First-principles data

In the lab, SrO (Fm-3m) shows a volume of 17.19 Å³/atom (298 K, diffraction).
Q: What does LDA give for zinc-blende SrO [F-43m]?
A: The volume per atom is 21 Å^3/atom.

Task: estimate the PBEsol result for Sc3InAl2N6 [P3m1].
Answer: volume per atom 10 Å^3/atom

Task: estimate the vdW-DF3-opt1 result for Mg₂CdTe₃ [Cmc2₁, orthorhombic].
Answer: volume per atom 34 Å^3/atom

Task: estimate the rVV10 result for TiZrTaSe6 [P3m1] (+0.75% biaxial strain in the (0001) plane).
Answer: volume per atom 24 Å^3/atom